First-principles data

When SrMgIn2Ga2 (P-3m1) is calculated with r2SCAN, the electrons per atom (filled shells, Ga 4p) is 2.5 and the band centre from the Fermi level (filled shells, Ga 4p) is -2.79 eV.
When Li2HfF6 (P-31m) at ambient pressure is measured, the volume is 11.06 Å³/atom (293 K, diffraction). We ran r2SCAN on lithium hexafluorohafnate (P-31m) (at 6 GPa) and found that its volume is 10.1 Å³/atom.
We ran r²SCAN+rVV10 on K2CdBiH (P21/m) and found that its electron effective mass is 0.25 m_e.
When ordered Hf0.75Zr0.25O2 (I-42m) is calculated with r²SCAN+rVV10, the density is 9.46 g/cm³, the energy above competing phases is 37 meV/atom and the cohesive energy is 7.88 eV/atom.
We ran r²SCAN+rVV10 on YAu3S3 (Im-3) and found that its density is 7.93 g/cm³, its energy above competing phases is 85 meV/atom and its cohesive energy is 4.39 eV/atom.
When a Hg_{Te} center in mercury telluride (P3221) is calculated with r²SCAN+rVV10 with HSE06 band edges, the zero phonon line (hole capture at charge -2) is 0.64 eV, the relaxation energy (hole capture at charge -2) is 0.18 eV, the mean phonon energy (hole capture at charge -2) is 8 meV, the lower bound on the Huang Rhys factor (hole capture at charge -2) is 22.6, the classical barrier to nonradiative capture (hole capture at charge -2) is 0.30 eV and the emission peak if radiative (hole capture at charge -2) is 0.46 eV.
We ran r2SCAN on Zr2FePt3Si4 (P-4m2) and found that its nearest neighbours (Pt–Si) is 2.38 Å, its nearest neighbours (Fe–Si) is 2.40 Å and its nearest neighbours (Zr–Si) is 2.84 Å.
We ran r2SCAN on beta-sodium bisulfate and found that its bulk over shear modulus is 1.99, its longitudinal sound speed is 4.63 km/s, its transverse sound speed is 2.54 km/s, its mean sound speed is 2.83 km/s, its Debye temperature is 370 K and its minimum lattice thermal conductivity is 1.0 W/(m K).